Simulation summary

Cu$_{2}$PtPd (R3m, no. 160) | DFT (r2SCAN) | energy above the convex hull 31 meV per atom | cohesive energy E$_{c}$ 4.52 eV per atom | electronic DOS g(E$_{F}$) 0.41 per eV per atom | Sommerfeld constant without mass enhancement 3.88 mJ/(mol K²) | ρ$_{calc}$ 13.17 g/cm³ | ΔH$_{f}$ (incl. SOC) -0.119 eV per atom
amorphous Ta62Si38 | DFT (r2SCAN) (remark: a learned potential made the glass) | vibrational entropy at 300 K 3.79 k_B per atom | zero-point vibrational energy 38.0 meV per atom
ZnMn$_{2}$Ge (P4/mmm, no. 123) | DFT (r2SCAN) | energy above the convex hull 34 meV per atom | cohesive energy E$_{c}$ 3.08 eV per atom | electronic DOS g(E$_{F}$) 0.33 per eV per atom | Sommerfeld constant without mass enhancement 3.08 mJ/(mol K²) | ρ$_{calc}$ 7.32 g/cm³
InRu$_{2}$Ta (Fm$\bar{3}$m, no. 225) | PBEsol+DMFT | γ 0.704 mJ/(mol K²)
Ce4SbTe3 (I4/mmm) | r2SCAN+rVV10 | energy above the convex hull 0.0 meV per atom | cohesive energy E$_{c}$ 5.09 eV per atom | electronic DOS g(E$_{F}$) 0.90 per eV per atom | Sommerfeld constant without mass enhancement 17.04 mJ/(mol K²) | ρ$_{calc}$ 6.68 g/cm³
NiVSb (P6$_{3}$/mmc, no. 194) | PBEsol+DMFT | γ 16.953 mJ/(mol K²)
La$_{2}$AsS (P4/mmm, no. 123) | DFT (r2SCAN) | S_298.15 145.64 J/(mol K)
Ni$_{59}$Zr$_{34}$Cu$_{7}$ amorphous alloy | DFT (r2SCAN) (remark: a learned potential made the glass) | vibrational entropy at 300 K 4.13 k_B per atom | zero-point vibrational energy 30.2 meV per atom
Mo$_{6}$V$_{5}$Hf (Immm, no. 71) | DFT (r2SCAN) | energy above the convex hull 86 meV per atom | cohesive energy E$_{c}$ 5.35 eV per atom | electronic DOS g(E$_{F}$) 0.84 per eV per atom | Sommerfeld constant without mass enhancement 23.6 mJ/(mol K²) | ρ$_{calc}$ 9.37 g/cm³ | ΔH$_{f}$ (incl. SOC) -0.057 eV per atom
La4NiGa (C2/c) | DFT (r2SCAN) | energy above the convex hull 47 meV per atom | cohesive energy E$_{c}$ 4.18 eV per atom | electronic DOS g(E$_{F}$) 0.83 per eV per atom | Sommerfeld constant without mass enhancement 11.82 mJ/(mol K²) | ρ$_{calc}$ 6.45 g/cm³
ZnRhDy (Pnma, no. 62) | DFT (r2SCAN) | energy above the convex hull 0.0 meV per atom | electronic DOS g(E$_{F}$) 0.44 per eV per atom | Sommerfeld constant without mass enhancement 3.12 mJ/(mol K²) | ρ$_{calc}$ 9.93 g/cm³
Au$_{2}$Sc$_{7}$Te$_{2}$ (Imm2, no. 44) | DFT (r2SCAN) | energy above the convex hull 27 meV per atom | cohesive energy E$_{c}$ 4.46 eV per atom | electronic DOS g(E$_{F}$) 0.79 per eV per atom | Sommerfeld constant without mass enhancement 20.4 mJ/(mol K²) | ρ$_{calc}$ 6.31 g/cm³ | ΔH$_{f}$ (incl. SOC) -0.879 eV per atom
farringtonite magnesium phosphate (Mg3(PO4)2) | DFT (r2SCAN) | mean atomic volume V$_{at}$ (T = 300 K) 12.34 Å^3/atom | crystal density (300 K) 2.72 g/cm³ | bulk modulus K$_{0}$ in the static approximation 77 GPa | bulk modulus at 0 K 74 GPa | bulk modulus at 300 K 73 GPa | heat capacity C$_{p}$ at 300 K 212 J/(mol K) [measured: volume 12.24 Å³/atom (296 K, diffraction), density 2.76 g/cm³ (farringtonite), bulk modulus 81.6 GPa (chopinite (Mg-sarcopside), Mg3(PO4)2-II, powder, 300 K, synchrotron energy-dispersive XRD), heat capacity 50.934 cal/(mol K) (298 K)]
Nd$_{2}$Te$_{3}$ (neodymium(III) telluride) (Pnma, no. 62) | r2SCAN+rVV10 | heat capacity C$_{v}$ at 50 K 65.5 J/(mol K) | heat capacity C$_{v}$ at 100 K 103.5 J/(mol K) | heat capacity C$_{v}$ at 200 K 119.0 J/(mol K) | heat capacity C$_{v}$ at 298 K 122.0 J/(mol K) | heat capacity C$_{v}$ at 600 K 124.0 J/(mol K) | heat capacity C$_{v}$ at 1000 K 124.5 J/(mol K) [measured: Nd2Te3 (phase not stated): heat capacity 31.726 cal/(mol K) (298 K)]
KHg(CN)$_{2}$Cl·H$_{2}$O (Pnma, no. 62) | r2SCAN+rVV10 | heat capacity C$_{v}$ at 50 K 66 J/(mol K) | heat capacity C$_{v}$ at 100 K 116 J/(mol K) | heat capacity C$_{v}$ at 200 K 165 J/(mol K) | heat capacity C$_{v}$ at 298 K 185 J/(mol K) | heat capacity C$_{v}$ at 600 K 206 J/(mol K) | heat capacity C$_{v}$ at 1000 K 221 J/(mol K)
zinc-blende gallium nitride (GaN) (F$\bar{4}$3m, no. 216) | DFT-PBEsol | average linear CTE at 300 K 3.893 10⁻⁶/K | macroscopic Grüneisen parameter at 300 K 0.848 | constant-pressure heat capacity at 300 K 35.60 J/(mol K) | S_298.15 32.80 J/(mol K) [measured: GaN (P63mc): heat capacity 35.2 J/(mol K), standard entropy 36.4 J/(mol K) (at 298 K, by low-temperature heat-capacity calorimetry); GaN (hexagonal, P63mc): linear thermal expansion coefficient 5.59 10⁻⁶/K (used for in-plane mismatch)]
AlPtRh (I4mm, no. 107) | DFT (r2SCAN) | energy above the convex hull 64 meV per atom | cohesive energy E$_{c}$ 5.69 eV per atom | electronic DOS g(E$_{F}$) 0.44 per eV per atom | Sommerfeld constant without mass enhancement 3.09 mJ/(mol K²) | ρ$_{calc}$ 12.83 g/cm³ | ΔH$_{f}$ (incl. SOC) -0.764 eV per atom
Zn$_{3}$CoY$_{10}$ (P6$_{3}$/mmc, no. 194) | DFT (r2SCAN) | energy above the convex hull 12 meV per atom | cohesive energy E$_{c}$ 3.78 eV per atom | electronic DOS g(E$_{F}$) 0.72 per eV per atom | Sommerfeld constant without mass enhancement 23.7 mJ/(mol K²) | ρ$_{calc}$ 5.13 g/cm³
Sc$_{3}$GeS$_{2}$ (P$\bar{3}$m1, no. 164) | DFT (r2SCAN) | energy above the convex hull 48 meV per atom | cohesive energy E$_{c}$ 5.36 eV per atom | electronic DOS g(E$_{F}$) 0.33 per eV per atom | Sommerfeld constant without mass enhancement 4.62 mJ/(mol K²) | ρ$_{calc}$ 3.98 g/cm³
Al$_{3}$Ru$_{4}$Ge (P4/mmm, no. 123) | PBEsol+DMFT | γ 15.704 mJ/(mol K²)
ZnAgPt$_{2}$Sc$_{4}$ (R$\bar{3}$m, no. 166) | DFT (r2SCAN) | energy above the convex hull 12 meV per atom | cohesive energy E$_{c}$ 4.83 eV per atom | electronic DOS g(E$_{F}$) 0.56 per eV per atom | Sommerfeld constant without mass enhancement 10.64 mJ/(mol K²) | ρ$_{calc}$ 8.44 g/cm³ | ΔH$_{f}$ (incl. SOC) -0.849 eV per atom
amorphous Si55K30P15 oxide | r2SCAN+rVV10 (remark: a learned potential made the glass) | vibrational entropy at 300 K 2.19 k_B per atom | zero-point vibrational energy 92.9 meV per atom
SrLa2InN (P4/mmm) | r2SCAN+rVV10 | energy above the convex hull 23 meV per atom | cohesive energy E$_{c}$ 4.52 eV per atom | electronic DOS g(E$_{F}$) 0.47 per eV per atom | Sommerfeld constant without mass enhancement 5.55 mJ/(mol K²) | ρ$_{calc}$ 6.00 g/cm³
VAlGd$_{3}$S$_{7}$ (P6$_{3}$, no. 173) | DFT (r2SCAN) | heat capacity C$_{v}$ at 50 K 66 J/(mol K) | heat capacity C$_{v}$ at 100 K 155 J/(mol K) | heat capacity C$_{v}$ at 200 K 241 J/(mol K) | heat capacity C$_{v}$ at 298 K 270 J/(mol K) | heat capacity C$_{v}$ at 600 K 292 J/(mol K) | heat capacity C$_{v}$ at 1000 K 296 J/(mol K)